DFT results

r2SCAN+SOC run on SrBi2S6 (space group P-31m), [1-100] axis strained uniaxially by -1% finished: volume = 28.1 Å³ per atom
r2SCAN run on Sr2Cu3 (space group Cmcm) finished: volume = 24.7 Å³ per atom
MACE-MPA-0 (machine-learned potential) run on TaNbWMo (space group I4/mmm) finished: volume = 17.0 Å³ per atom
r2SCAN run on Zr2IrPtCu2Al2 (space group P-4m2) finished: volume = 15.7 Å³ per atom
MACE-MPA-0 (a learned potential that was trained on PBE), at its own relaxed structure and not DFT's run on C11b WSi2 finished: volume = 13.5 Å³ per atom [measured: volume 13.48 Å³/atom (diffraction)]
r2SCAN+U run on CuMoO4 (space group P-1) finished: volume = 12.0 Å³ per atom [measured: volume 11.13 Å³/atom (diffraction)]
PBEsol run on Nb2Mn (space group I4/mcm) finished: volume = 15.5 Å³ per atom
r2SCAN run on Ga2CS (space group I-42d) (remark: doubtful) finished: volume = 15.8 Å³ per atom
r2SCAN run on Ta2N (space group P4/nmm) finished: volume = 13.1 Å³ per atom
r2SCAN run on NaIn4F12 (space group I4/mmm) finished: volume = 16.1 Å³ per atom
r2SCAN run on CuBe2GaTe4 (space group I-4) finished: volume = 24.8 Å³ per atom
r2SCAN+rVV10 run on In2GaBi (space group P4/mmm) finished: volume = 25.3 Å³ per atom
PET-OMat-S (machine-learned potential) run on NaCl-type MgSe finished: volume = 20.9 Å³ per atom
r2SCAN run on MnIr1−xGax (x = 0.5) (space group P4/mmm), random-alloy phase finished: volume = 14.3 Å³ per atom
r2SCAN run on ScNi2B2 (space group I4/mmm) finished: volume = 10.1 Å³ per atom
r2SCAN run on hexagonal Mn3Ge finished: volume = 13.7 Å³ per atom